DFT results

* Mg2In3MnS8 [R-3m]: r²SCAN length of lattice vector a 7.586 Å, length of lattice vector c 18.33 Å
* SrCuO2 [Cmcm], -1% uniaxial strain along [010]: r²SCAN length of lattice vector a 3.408 Å, lattice constant b 11.19 Å, length of lattice vector c 5.646 Å, volumetric mass density 5.653 g/cm³, avg. NN distance r_NN 2.099 Å, shortest center-to-vertex distance in the O coordination polyhedron 1.930 Å; vs observed: SrCuO2 (orthorhombic zigzag-chain, Cmcm): a = 3.577, b = 16.342, c = 3.918 Å (single crystal, Cmcm setting, on the paper's own axes); unstrained SrCuO2 (Cmcm): density 5.32 g/cm³ (single crystal, X-ray density)
* NbMoSi2C4 [P3m1], substitutional Sb on the Si site (site 1 of 2), 1 in 8: r²SCAN length of lattice vector a 3.183 Å, length of lattice vector c 11.20 Å, mean dopant-site bond length (CN = 4) 2.122 Å, relative change in volume per atom 2.524 %
* α-O [C2/m], at 3 GPa: HSE06+D3 length of lattice vector a 5.447 Å, lattice constant b 3.096 Å, length of lattice vector c 3.987 Å, volumetric mass density 1.876 g/cm³, avg. NN distance r_NN 1.208 Å, shortest center-to-vertex distance in the O coordination polyhedron 1.208 Å; vs observed: O2 (α, C2/m) at ambient pressure: density 1.53 g/cm³ (crystallographic)
* BiSb3S6 [P21/m], substitutional Zn on the Sb site (site 1 of 3), 1 in 12: r²SCAN length of lattice vector a 11.49 Å, lattice constant b 3.882 Å, length of lattice vector c 12.07 Å, mean dopant-site bond length (CN = 3) 2.392 Å, relative change in volume per atom 0.376 %
* HfNi4Al3 [P4/mmm], substitutional Cd on the Al site (site 3 of 3), 1 in 12: r²SCAN length of lattice vector a 4.198 Å, length of lattice vector c 5.924 Å, mean dopant-site bond length (CN = 8) 2.639 Å, relative change in volume per atom 1.486 %
* CuCd2GaTe4 [I-42m]: HSE06 length of lattice vector a 6.287 Å, length of lattice vector c 12.70 Å, volumetric mass density 5.747 g/cm³, avg. NN distance r_NN 2.685 Å
* CrNb2CN2 [Immm], +3% biaxial strain in the (010) plane: r²SCAN length of lattice vector a 3.179 Å, lattice constant b 4.273 Å, length of lattice vector c 9.607 Å, volumetric mass density 7.070 g/cm³, avg. NN distance r_NN 2.137 Å, shortest center-to-vertex distance in the Nb coordination polyhedron 2.137 Å
* rocksalt CsF [Fm-3m]: MS2 length of lattice vector a 6.020 Å; vs observed: a = 6 Å (rock-salt)
* CsRu2P2 [I4/mmm]: r²SCAN length of lattice vector a 4.032 Å, length of lattice vector c 14.11 Å, volumetric mass density 5.747 g/cm³, avg. NN distance r_NN 2.588 Å, average distance from P to its 4 nearest neighbors 2.300 Å
* tetragonal CsO2 [I4/mmm]: r²SCAN length of lattice vector a 4.412 Å, length of lattice vector c 7.426 Å; vs observed: a = 4.469, c = 7.324 Å (295 K, synchrotron X-ray powder diffraction)
* MgPt2Al [P4/mmm], -0.5% uniaxial strain along [001]: r²SCAN length of lattice vector a 2.912 Å, length of lattice vector c 7.040 Å, volumetric mass density 12.28 g/cm³, avg. NN distance r_NN 2.657 Å, shortest center-to-vertex distance in the Mg coordination polyhedron 2.822 Å, longest center-to-vertex distance in the Mg coordination polyhedron 2.912 Å
* MgY4Se7 [Cm]: PBEsol length of lattice vector a 13.00 Å, lattice constant b 3.920 Å, length of lattice vector c 11.87 Å, volumetric mass density 5.311 g/cm³, avg. NN distance r_NN 2.761 Å, lattice parameter β (conventional cell) 105.4 deg
* GaAl3P3Sb [Cm], -3% uniaxial strain along [010]: HSE06 length of lattice vector a 14.88 Å, lattice constant b 3.864 Å, length of lattice vector c 6.958 Å, volumetric mass density 3.428 g/cm³, avg. NN distance r_NN 2.395 Å, shortest center-to-vertex distance in the Al coordination polyhedron 2.357 Å
* YFeC2 [Cc]: PBEsol length of lattice vector a 5.131 Å, lattice constant b 5.141 Å, length of lattice vector c 7.232 Å, volumetric mass density 5.972 g/cm³, avg. NN distance r_NN 1.823 Å, lattice parameter β (conventional cell) 100.3 deg
* stannite Cu2HgSnS4, at 4 GPa: r²SCAN length of lattice vector a 5.499 Å, length of lattice vector c 10.74 Å, volumetric mass density 5.875 g/cm³, avg. NN distance r_NN 2.317 Å, shortest center-to-vertex distance in the S coordination polyhedron 2.265 Å, longest center-to-vertex distance in the S coordination polyhedron 2.531 Å; vs observed: Cu2HgSnS4 (tetragonal, I-42m) at ambient pressure: density 5.66 g/cm³ (X-ray density); Cu2HgSnS4 (velikite, stannite type, I-42m) at ambient pressure: a = 5.554, c = 10.911 Å
* KNbO3 [P4mm], substitutional Eu on the K site, 16.7% Eu: PBEsol length of lattice vector a 3.988 Å, length of lattice vector c 3.989 Å, mean dopant-site bond length (CN = 12) 2.759 Å, relative change in volume per atom -0.982 %
* Mo3WO12 [Cm], +3% biaxial strain in the (001) plane: r2SCAN+rVV10 length of lattice vector a 7.963 Å, lattice constant b 7.628 Å, length of lattice vector c 6.985 Å, volumetric mass density 5.493 g/cm³, avg. NN distance r_NN 1.774 Å, shortest center-to-vertex distance in the Mo coordination polyhedron 1.674 Å
* Sr3Cu2Zn2As4 [P-3m1], -1.2% biaxial strain in the (0001) plane: r²SCAN length of lattice vector a 4.189 Å, length of lattice vector c 15.94 Å, volumetric mass density 5.624 g/cm³, avg. NN distance r_NN 2.661 Å, shortest center-to-vertex distance in the Zn coordination polyhedron 2.524 Å, longest center-to-vertex distance in the Zn coordination polyhedron 2.599 Å
* K3Ag3As2 [R-3m], Si substituting for As, 1 in 8: r²SCAN length of lattice vector a 5.974 Å, length of lattice vector c 21.51 Å, mean dopant-site bond length (CN = 3) 2.501 Å, relative change in volume per atom 0.012 %
* Li3Ti3Ir3SnSi2 [Imm2], +1.5% biaxial strain in the (100) plane: HSE06 length of lattice vector a 4.222 Å, lattice constant b 12.99 Å, length of lattice vector c 6.157 Å, volumetric mass density 9.007 g/cm³, avg. NN distance r_NN 2.558 Å, shortest center-to-vertex distance in the Si coordination polyhedron 2.579 Å
* C15 NbCr2, substitutional Na on the Cr site, 1 in 16: r²SCAN length of lattice vector a 6.957 Å, mean dopant-site bond length (CN = 6) 2.583 Å, relative change in volume per atom 1.865 %
* MgCN2 [R-3m]: r²SCAN length of lattice vector a 3.264 Å, length of lattice vector c 14.13 Å; vs observed: a = 3.273, c = 14.128 Å (powder X-ray diffraction)
* K3Bi3Te2SSe3 [Cm]: HSE06 length of lattice vector a 7.518 Å, lattice constant b 13.05 Å, length of lattice vector c 8.286 Å, volumetric mass density 5.447 g/cm³, avg. NN distance r_NN 3.011 Å, lattice parameter β (conventional cell) 107.9 deg
* InGaS3 [Cmc21], +2.4% biaxial strain in the (010) plane: r2SCAN+D3(BJ) length of lattice vector a 3.853 Å, lattice constant b 18.85 Å, length of lattice vector c 6.301 Å, volumetric mass density 4.074 g/cm³, avg. NN distance r_NN 2.347 Å, shortest center-to-vertex distance in the S coordination polyhedron 2.253 Å; vs observed: InGaS3 (Cmc21): a = 3.811, b = 19.06, c = 6.194 Å (on the paper's own axes)
* α-SnS [Pnma], +1.2% biaxial strain in the (010) plane: r²SCAN length of lattice vector a 11.48 Å, lattice constant b 3.930 Å, length of lattice vector c 4.609 Å, volumetric mass density 4.814 g/cm³, avg. NN distance r_NN 2.637 Å, shortest center-to-vertex distance in the S coordination polyhedron 2.637 Å; vs observed: SnS (Pnma): a = 11.201, b = 3.988, c = 4.332 Å (powder XRD, on the paper's own axes); unstrained SnS (herzenbergite, Pnma): density 5.2 g/cm³ (from X-ray cell)
* MgNi2Sb [Fm-3m], Mn substituting for Ni, 1 in 16: r²SCAN length of lattice vector a 6.139 Å, mean dopant-site bond length (CN = 8) 2.721 Å, relative change in volume per atom 1.329 %
* Mn2Fe3Ga4 [P-3m1], at 12 GPa: r²SCAN length of lattice vector a 4.082 Å, length of lattice vector c 7.595 Å, volumetric mass density 8.431 g/cm³, avg. NN distance r_NN 2.464 Å, average of the 14 shortest interatomic distances from the Ga site 2.676 Å
* W2TiS6 [P-6m2]: r2SCAN+rVV10 length of lattice vector a 3.216 Å, length of lattice vector c 19.12 Å, volumetric mass density 5.892 g/cm³, avg. NN distance r_NN 2.412 Å
* wurtzite-stannite Cu2ZnGeS4 [Pmn21], V substituting for Cu, 1 in 8: r²SCAN length of lattice vector a 7.435 Å, lattice constant b 6.527 Å, length of lattice vector c 6.220 Å, mean dopant-site bond length (CN = 4) 2.376 Å, relative change in volume per atom 1.798 %
* Fe2Pd3Ni3 [Pmmm], -1% biaxial strain in the (001) plane: PBEsol length of lattice vector a 3.598 Å, lattice constant b 3.670 Å, length of lattice vector c 7.427 Å, volumetric mass density 10.28 g/cm³, avg. NN distance r_NN 2.543 Å, shortest center-to-vertex distance in the Fe coordination polyhedron 2.529 Å
* LaRu4Sb12 [Im-3]: BLYP length of lattice vector a 9.599 Å; vs observed: a = 9.274 Å (filled skutterudite, Sb flux grown)